When DyRh5Si3 (space group P63/m) is calculated with r2SCAN meta-GGA, the energy above hull is 16 meV/atom, the states at Fermi level is 0.36 per eV per atom, the unenhanced Sommerfeld coefficient is 7.65 mJ/(mol K²) and the density is 9.47 g/cm³.

We ran r2SCAN meta-GGA on SrAg5Al7 (space group Imm2) and found that its energy above hull is 11 meV/atom, its cohesive energy is 3.32 eV/atom, its states at Fermi level is 0.24 per eV per atom, its unenhanced Sommerfeld coefficient is 7.3 mJ/(mol K²) and its density is 5.76 g/cm³.

We ran r2SCAN meta-GGA on Sc2ZrP2 (space group P4/mbm) and found that its energy above hull is 81 meV/atom, its cohesive energy is 5.44 eV/atom, its states at Fermi level is 0.60 per eV per atom, its unenhanced Sommerfeld coefficient is 7.05 mJ/(mol K²) and its density is 4.44 g/cm³.

We ran PBEsol+DMFT on TiTaS2Te2 (space group P3m1) (cell parameters taken from ZrTaS2Te2) and found that its electronic heat capacity coefficient γ is 8.706 mJ/(mol K²).

When ZrMoSe4 (space group P-6m2) (on the lattice of TiMoSe4) is calculated with PBEsol+DMFT (remark: doubtful: differences from other cells or methods may come from unequal k-meshes, smearings or other settings), the electronic heat capacity coefficient γ is 2.724 mJ/(mol K²).

When Mg2Zn3Ge (space group R-3m) is calculated with r2SCAN meta-GGA, the energy above hull is 128 meV/atom, the cohesive energy is 2.00 eV/atom, the states at Fermi level is 0.29 per eV per atom, the unenhanced Sommerfeld coefficient is 4.08 mJ/(mol K²) and the density is 5.13 g/cm³.

We ran r²SCAN, harmonic, at constant volume on Ba2LaAuO6 (space group C2/m) (element: Au) and found that its harmonic heat capacity at 298 K by r2SCAN is 208 J/(mol K).

We ran r²SCAN+rVV10 on Ba6TeS4 (space group Cmcm) and found that its isochoric heat capacity (50 K) is 130 J/(mol K), its isochoric heat capacity (100 K) is 212 J/(mol K), its isochoric heat capacity (200 K) is 255 J/(mol K), its isochoric heat capacity (298 K) is 265 J/(mol K), its isochoric heat capacity (600 K) is 272 J/(mol K) and its isochoric heat capacity (1000 K) is 274 J/(mol K).

We ran r2SCAN meta-GGA on Cu7ZnAl4 (space group P-1) and found that its energy above hull is 48 meV/atom, its cohesive energy is 3.76 eV/atom, its states at Fermi level is 0.18 per eV per atom, its unenhanced Sommerfeld coefficient is 5.2 mJ/(mol K²) and its density is 6.78 g/cm³.

We ran r2SCAN meta-GGA on AlAm3S6 (space group Cmc2_1) and found that its energy above hull is 0.0 meV/atom, its cohesive energy is 4.64 eV/atom, its states at Fermi level is 0.40 per eV per atom, its unenhanced Sommerfeld coefficient is 9.3 mJ/(mol K²), its density is 6.52 g/cm³ and its formation energy with spin-orbit coupling is -1.859 eV/atom.

We ran r2SCAN meta-GGA on Zn2Ga (space group Pnma) and found that its energy above hull is 55 meV/atom, its cohesive energy is 1.87 eV/atom, its states at Fermi level is 0.23 per eV per atom, its unenhanced Sommerfeld coefficient is 1.65 mJ/(mol K²) and its density is 6.96 g/cm³.

When Al2CoRh3Ni2 (space group Fmmm) is calculated with PBEsol+DMFT, the electronic heat capacity coefficient γ is 47.472 mJ/(mol K²).

When MnFeGa (space group P6_3/mmc) is calculated with r²SCAN, harmonic, the ratio of the lowest phonon gap's upper edge to its lower (1 if there is no gap) by r2SCAN is 1, the zero-point energy by r2SCAN is 34.7 meV per atom and the vibrational entropy at 298 K by r2SCAN is 90.0 J/(mol K).

When Fe2B7 (space group Pbam) is calculated with PBEsol+DMFT at 600 K with a fixed double counting, the magnetic ions' share of the states at the poorer edge of the gap by DMFT, taken as 0 if there is no gap or a wide band sets it is 0.00 % and the electronic heat capacity coefficient by DMFT is 18.9 mJ/(mol K²).

We ran PET-OMAD-S (machine-learned potential) on MgSn2 (space group R-3m) and found that its lowest optical phonon at the zone centre (negative if imaginary) is 137.7 cm⁻¹, its mean linear thermal expansion coefficient at 300 K is 14.37 10⁻⁶/K, its mean Grüneisen parameter at 300 K is 1.139, its heat capacity at constant pressure at 300 K is 73.53 J/(mol K) and its entropy at 298.15 K is 132.18 J/(mol K).

When avogadrite (KBF4) (space group Pnma) is calculated with r2SCAN meta-GGA, the vibrational entropy (50 K) is 23.4 J/(mol K), the vibrational entropy (100 K) is 60.0 J/(mol K), the vibrational entropy (200 K) is 114.0 J/(mol K), the vibrational entropy (298 K) is 154.2 J/(mol K), the vibrational entropy (600 K) is 238.8 J/(mol K) and the vibrational entropy (1000 K) is 309.6 J/(mol K). When it is measured, the standard entropy is 130 J/(mol K) (orthorhombic, 298 K).

When Sr2RhPt3In4 (space group P-4m2) is calculated with r2SCAN meta-GGA, the energy above hull is 29 meV/atom, the cohesive energy is 4.31 eV/atom, the states at Fermi level is 0.41 per eV per atom, the unenhanced Sommerfeld coefficient is 9.6 mJ/(mol K²), the density is 9.57 g/cm³ and the formation energy with spin-orbit coupling is -0.725 eV/atom.

When Y4AgZnAl2 (space group R-3m) is calculated with r2SCAN meta-GGA, the energy above hull is 17 meV/atom, the cohesive energy is 3.90 eV/atom, the states at Fermi level is 0.72 per eV per atom, the unenhanced Sommerfeld coefficient is 13.60 mJ/(mol K²) and the density is 5.12 g/cm³.

We ran r2SCAN meta-GGA on TiIrAl (space group P63/mmc) and found that its energy above hull is 106 meV/atom, its cohesive energy is 5.99 eV/atom, its states at Fermi level is 0.47 per eV per atom, its unenhanced Sommerfeld coefficient is 3.33 mJ/(mol K²), its density is 9.96 g/cm³ and its formation energy with spin-orbit coupling is -0.853 eV/atom.

We ran r2SCAN meta-GGA on alpha-copper(I) gallium oxide (CuGaO2) and found that its volume at 300 K is 11.01 Å³/atom, its density at 300 K is 6.23 g/cm³, its static bulk modulus is 166 GPa, its bulk modulus at 0 K is 162 GPa, its bulk modulus at 300 K is 160 GPa and its heat capacity at constant pressure at 300 K is 77.6 J/(mol K). As measured, it has a volume of 11.32 Å³/atom (diffraction), a density of 6.034 g/cm³ (X-ray) and a bulk modulus of 202 GPa (delafossite, powder).

When Ti3SnC (space group Pm-3m) is calculated with PET-OMAD-S (machine-learned potential), the lowest optical phonon at the zone centre (negative if imaginary) is 171.9 cm⁻¹, the mean linear thermal expansion coefficient at 300 K is 7.738 10⁻⁶/K, the mean Grüneisen parameter at 300 K is 1.459, the heat capacity at constant pressure at 300 K is 106.30 J/(mol K) and the entropy at 298.15 K is 123.50 J/(mol K).

When In5Bi (space group Cmmm) is calculated with r2SCAN meta-GGA, the cohesive energy is 2.35 eV/atom, the states at Fermi level is 0.43 per eV per atom, the unenhanced Sommerfeld coefficient is 6.06 mJ/(mol K²), the density is 7.81 g/cm³ and the formation energy with spin-orbit coupling is 0.030 eV/atom.

When Mn6O11F (space group Amm2) is calculated with r²SCAN+U, the energy above hull is 30 meV/atom, the states at Fermi level is 0.11 per eV per atom, the unenhanced Sommerfeld coefficient is 4.9 mJ/(mol K²) and the density is 5.08 g/cm³.

We ran r2SCAN meta-GGA on AgIn5O8 (space group F-43m) and found that its isochoric heat capacity (50 K) is 62 J/(mol K), its isochoric heat capacity (100 K) is 130 J/(mol K), its isochoric heat capacity (200 K) is 234 J/(mol K), its isochoric heat capacity (298 K) is 286 J/(mol K), its isochoric heat capacity (600 K) is 330 J/(mol K) and its isochoric heat capacity (1000 K) is 342 J/(mol K).

When Pt8Ga2As (space group P4/mmm) is calculated with r2SCAN meta-GGA, the energy above hull is 21 meV/atom, the cohesive energy is 5.32 eV/atom, the states at Fermi level is 0.48 per eV per atom, the unenhanced Sommerfeld coefficient is 12.3 mJ/(mol K²), the density is 17.34 g/cm³ and the formation energy with spin-orbit coupling is -0.374 eV/atom.

We ran r²SCAN, harmonic on Ca23PbGe4O32 (space group Cmmm) and found that its ratio of the lowest phonon gap's upper edge to its lower (1 if there is no gap) by r2SCAN is 1, its zero-point energy by r2SCAN is 58.3 meV per atom and its vibrational entropy at 298 K by r2SCAN is 1170 J/(mol K).

We ran r2SCAN meta-GGA on Na2Cr2PaS6 (space group C2/m) and found that its energy above hull is 27 meV/atom, its cohesive energy is 4.44 eV/atom, its states at Fermi level is 0.39 per eV per atom, its unenhanced Sommerfeld coefficient is 10.0 mJ/(mol K²), its density is 4.05 g/cm³ and its formation energy with spin-orbit coupling is -1.429 eV/atom.

We ran PBEsol+DMFT on TiRe3S4Se4 (space group P3m1) and found that its electronic heat capacity coefficient γ is 26.00 mJ/(mol K²).

When LaPd4As3 (space group P4/mmm) is calculated with r2SCAN meta-GGA, the energy above hull is 63 meV/atom, the cohesive energy is 4.34 eV/atom, the states at Fermi level is 0.47 per eV per atom, the unenhanced Sommerfeld coefficient is 8.96 mJ/(mol K²) and the density is 8.82 g/cm³.

We ran r2SCAN meta-GGA on La2CoSi2 (space group C2/m) and found that its energy above hull is 81 meV/atom, its cohesive energy is 5.01 eV/atom, its states at Fermi level is 0.51 per eV per atom, its unenhanced Sommerfeld coefficient is 6.00 mJ/(mol K²) and its density is 5.88 g/cm³.

We ran r2SCAN meta-GGA on EuRuB4 (space group Pbam) and found that its energy above hull is 33 meV/atom, its cohesive energy is 6.02 eV/atom, its states at Fermi level is 0.43 per eV per atom, its unenhanced Sommerfeld coefficient is 6.06 mJ/(mol K²) and its density is 7.85 g/cm³.

We ran r2SCAN meta-GGA on Sc2Rh3Ir3 (space group Pmmm) and found that its energy above hull is 6 meV/atom, its cohesive energy is 6.37 eV/atom, its states at Fermi level is 0.98 per eV per atom, its unenhanced Sommerfeld coefficient is 18.40 mJ/(mol K²), its density is 13.57 g/cm³ and its formation energy with spin-orbit coupling is -0.655 eV/atom.